Cs2VF4(001) surface (I4/mmm, #139), t_film = 14.6 Å / HSE06 (remark: not the ground state) / total magnetic moment per atom: 0.4 μB/atom
CdZnSiSe4 (I-4) / HSEsol / total magnetic moment per atom: 0.0 μB/atom
CrCo2PtN (P4/mmm, #123) / M06-SX / total magnetic moment per atom: 1.3 μB/atom
Mn3CoSe4 (P-43m, #215) / WC (remark: not the ground state) / total magnetic moment per atom: 1.5 μB/atom
Si4O7S2 (C2, #5) / r2SCAN / total magnetic moment per atom: 0.0 μB/atom
KAg9Al2 (I4_1/amd, #141) / r2SCAN / total magnetic moment per atom: 0.0 μB/atom
Li2BeSiS4 (I-4, #82) / r2SCAN+rVV10 / total magnetic moment per atom: 0.0 μB/atom
Heusler Co2TiSn / PBE0 / total magnetic moment per atom: 0.5 μB/atom [expt.: saturation moment per atom = 0.49 μB]
Ge3As6S (Cm, #8) / r2SCAN+rVV10 / total magnetic moment per atom: 0.0 μB/atom
ZnGa2SiSb4 (I-42m) / r2SCAN+rVV10 / total magnetic moment per atom: 0.0 μB/atom
CdCo3V4O12 (Im-3, #204) / HSE06 (remark: doubtful: the run may have ended in a false, metastable or unconverged electronic or spin state) / total magnetic moment per atom: 0.3 μB/atom
Sr2La3B24H4 (I4/mmm, #139) / r2SCAN / total magnetic moment per atom: 0.0 μB/atom
PbNi2Br6 (P-31m, #162) / r2SCAN+rVV10+SOC / total magnetic moment per atom: 0.4 μB/atom
Heusler Co2MnGa (Fm-3m) / r2SCAN / total magnetic moment per atom: 1.1 μB/atom [expt.: saturation moment per atom = 1.01 μB (cubic Heusler)]
Ca27(SeO)(O2)26 (I4mm, #107) / r2SCAN / total magnetic moment per atom: 0.0 μB/atom
Sn2OS3 (P2/m, #10) / r2SCAN+rVV10 / total magnetic moment per atom: 0.0 μB/atom